Simulation summary

| compound | symmetry | experimental value | functional | calculated band gap [eV] |
|---|---|---|---|---|
| CuZn₂GaTe₄ | I4̄2m | - | DD-r2SCANH with spin-orbit coupling | 1.6 |
| orthorhombic YInO₃ | - | YInO3 (P63cm): band gap = 3.8 eV (powder, diffuse reflectance edge) | DFT-HSE06 | 4.3 |
| Ba₂SnBi₂ | Immm | - | DFT-HSE06 | 0.0 |
| SrLa₂Te₂F₄ | I4/mmm | - | DFT-PBEsol | 0.6 |